Calculated properties

Rb7EuFe6O2(PO4)8 (P-1) was studied in r2SCAN+U, where its rate of change of the band gap with pressure equals 43.1 meV/GPa, its calculated dE_g/d ln V equals -2.15 eV, its calculated dE_g^dir/d ln V equals -1.58 eV, its volume scaling exponent of the magnetic moment equals 0.01 and its B equals 50.0 GPa.
Zr3N4 (Pnma) was studied in hybrid DFT (HSE06), where its calculated E_g (direct) equals 2.02 eV, its calculated SOC-corrected band gap equals 2.01 eV, its volumetric mass density equals 6.38 g cm⁻³ and its E_hull (compound itself excluded from the hull) equals -17 meV atom⁻¹. In experiments on it, the band gap is 1.8 eV (optical absorption). In experiments on Zr3N4 (cubic (c-Zr3N4), I-43d), the band gap is 1.6 eV and the density is 7.15 g/cm³.